At the HSE06 hybrid DFT level, BC₂N (Pmm2) shows a computed E_gap of 2.77 eV. Experiment gives BC2N (phase not stated) a band gap of 2.0 eV. According to HSE06 hybrid DFT, BaGeOS₂ (Ama2) has a computed E_gap of 4.06 eV. As measured, BaGeOS2 (orthorhombic) has a band gap of 4.43 eV. According to HSE06 hybrid DFT, Tl₂BiClF₄ (P4/mmm) has a computed E_gap of 3.33 eV. According to HSE06@PBE, ordered Mg₀.₅Zn₀.₅O (P6̄m2) (-2% biaxial strain in the (0001) plane) has a computed E_gap of 3.21 eV. Measurements on Mg0.5Zn0.5O (alloy, P63mc) find a band gap of 4.5 eV (film).